DFT results

BiIr2SbZr2 in P3m1 | r2SCAN+D4 | r2SCAN (∂p/∂T)_V at 300 K 3.11 MPa/K
tungsten phosphide in P-6m2, +3% biaxial strain parallel to (0001) | GGA-PBEsol | lowest optical phonon frequency at Γ (imaginary shown as negative) 372.3 cm^-1
H6NP in Cm | r2SCAN+D4 | enthalpy of formation -0.17 eV/atom
Ac2MgO6V in R-3 | r2SCAN+U | maximum local moment m_max 0.80 μ_B | saturation magnetic polarisation Js 0.09 T | energy of the lowest non-ferromagnetic order relative to the ferromagnetic state 3 meV per magnetic atom
barium zinc tungstate in Fm-3m, under 8 GPa | PET-OMat-S (machine-learned potential) | cell volume per atom 13.3 Å³/atom; vs lab value: Ba2ZnWO6 (Fm-3m) at ambient pressure: volume = 13.37 Å³/atom (diffraction)
F5GeY3 in P-62m | PET-MAD-S 1.6 (machine-learned potential) | Voigt–Reuss–Hill shear modulus 23.19 GPa | E_VRH 62.18 GPa | elastic stiffness constant C11 114.0 GPa | elastic stiffness constant C12 55.31 GPa | elastic stiffness constant C13 28.13 GPa | elastic stiffness constant C33 135.2 GPa
AsCa6 in R-3m | r²SCAN | maximum local moment m_max 0.09 μ_B | saturation magnetic polarisation Js 0.03 T | magnitude of the spin polarisation P at the Fermi energy 10 %
ordered W0.25Mo0.75S2 in Pmm2, Sb incorporated on the S sublattice (site 4 of 4), on 1 of 16 sublattice sites | rev-vdW-DF2 | unit-cell edge length a 3.178 angstrom | unit-cell edge length b 12.60 angstrom | c 5.505 angstrom | mean dopant-site bond length (CN = 3) 2.783 angstrom | ΔV_atom/V_atom 2.731 %